Computed values

In experiments on Ga3 Ta5 (I4/mcm), the formation enthalpy is -226.4 kJ/mol (powder, direct synthesis calorimetry at 1373 K). We ran DFT (r2SCAN) on tetragonal Ga3 Ta5 (I4/mcm) and found that its E_f is -0.3 eV atom⁻¹.